DFT results

Calculations on DyPtSn (P-62m) with DFT (r2SCAN) yield a ΔHf of -1.20 eV atom⁻¹.

Calculations on C4HfTa3 (I4/mmm) with PET-OMAD-S (machine-learned potential) yield a lowest Γ-point phonon frequency excluding acoustic modes (imaginary reported as negative) of 113.7 1/cm.

Calculations on the (100) surface of Ti2IrNiGe2 (Pmn21) (3.9 Å film) with DFT (r2SCAN) yield an electronic DOS in a window of about ±0.2 eV centered on the Fermi energy of 0.787 states/eV per atom.

Calculations on In2Pd3Ti (P-3m1) with DFT (r2SCAN) yield a width of the photon-energy interval showing hyperbolic behaviour of 0.00 eV, a chroma √(a*² + b*²) of 10, a CIELAB lightness of 79, a CIELAB a* of 6, a color coordinate b* of 8 and a minimum ħω_p over polarizations of 2.44 eV.

Calculations on anti-La2O3-type Mg3Sb2 (2 GPa) with DFT (PBE) (remark: doubtful: the gap is so narrow that the bands may be crossed or inverted) yield a theoretical Eg^dir of 1.232 eV.

Calculations on inverse perovskite InNSc3 with DFT-LDA yield a ΔHf of -1.37 eV atom⁻¹.

Calculations on CsScTe2 (P63/mmc) with r²SCAN+rVV10 yield a ΔHf of -1.49 eV atom⁻¹.

Calculations on zinc-blende BP (F-43m) (-3% biaxial strain in the (111) plane) with PBE0 yield a theoretical Eg^dir of 4.553 eV. Experiment gives BP (F-43m) a smallest direct gap of 4.25 eV (film, photo- and electroreflectance).

Calculations on CuMg2Pt (Fm-3m) with r²SCAN with the coupling to phonons yield a Sommerfeld constant γ from r2SCAN of 3.71 mJ/(mol K²).

With rev-vdW-DF2, we obtain for Bi2CaSe2Te2 (R-3m) a crystallographic density Dx of 6.56 g/cc and a formation energy ΔEcp relative to the most competing phases of 27 meV/atom.

Calculations on K2O2Zn (I4/mmm) with DFT (r2SCAN) yield a volume of 20.0 Å3/atom.

Calculations on NbS2Sb (P-6m2) with DFT (r2SCAN) yield a solar absorption efficiency of a flat surface of 45 %, a Q_LSP (−ε′/ε″) at 633 nm of 0.21, a spectral reflectance at 633 nm of 55 % and a visible light transmittance of a film 10 nm thick of 33 %.

With DFT (r2SCAN), we obtain for YCuSn (P63mc) a volume of 21.5 Å3/atom.

With DFT (PBE), we obtain for alpha-N2SZr2 a volume of 14.8 Å3/atom. Measurements on N2SZr2 (P-3m1) find a volume of 14.43 Å³/atom (diffraction).

Calculations on H4Li2Mg (I4/mmm) with DFT (r2SCAN) yield a pressure dependence of the mean index of refraction d⟨n⟩/dP of 5.87 10⁻³ per GPa, a maximum stress-optic constant C of 19.81 per TPa, a highest AO figure of merit for longitudinal acoustic waves of 2.55 10⁻¹⁵ s³/kg and a maximum n⁷p²/(ρv) for Brillouin scattering of 276.4 10⁻⁹ m² s/kg.

With PBE+D3, we obtain for orthorhombic tridymite (O2Si) (C2221) (+2% strain along [010], no Poisson relaxation) a theoretical Eg^dir of 5.517 eV. As measured, unstrained O2Si (P42/mnm) has an optical gap of 8.75 eV (single crystal, 290 K, optical absorption threshold).

Calculations on zinc-blende CdTe (F-43m) (+0.5% biaxial strain in the (001) plane) with PBE+D3(BJ) yield an electron effective mass of 0.06 m_e. In the lab, unstrained CdTe (zincblende, F-43m) shows an electron mass of 0.11 m_e (300 K).

Calculations on Ge2LuNi2 (I4/mmm) with DFT (r2SCAN) yield a crystallographic density Dx of 9.43 g/cc, a formation energy ΔEcp relative to the most competing phases of -27 meV/atom, a cohesive energy per atom of 4.93 eV atom⁻¹ and a density of states at the Fermi level of 0.59 per eV per atom.

Calculations on calcium ferrite (CaFe2O4) with r²SCAN+U yield a volume of 10.7 Å3/atom.

Calculations on Te2W (P-6m2) with r²SCAN, averaged at 300 K yield a direction-averaged hole mass of 0.68 m_e.

Calculations on F6Li3Lu (C2/m) with DFT (r2SCAN) yield a clamped-ion dielectric permittivity ε(∞) of 2.11.

With DFT (PBEsol), we obtain for BGaP2 (P-4m2) (biaxially strained by -1.5% in the (001) plane) a lattice parameter a of 3.418 Å, a unit cell dimension c of 5.181 Å, a crystallographic density Dx of 3.908 g/cc, an average nearest-neighbor distance ⟨dNN⟩ of 2.086 Å, a distance from phosphorus to the closest atom in its first coordination shell of 2.021 Å and a first-shell P bond distance (max.) of 2.282 Å.

Calculations on TaP2 (C2/m) with r²SCAN+rVV10 yield a net spin moment of 0.00 μB per atom.

With DFT (PBEsol), we obtain for LuO8P2Sc (I-4m2) a total (electronic + ionic) dielectric constant of 10.8.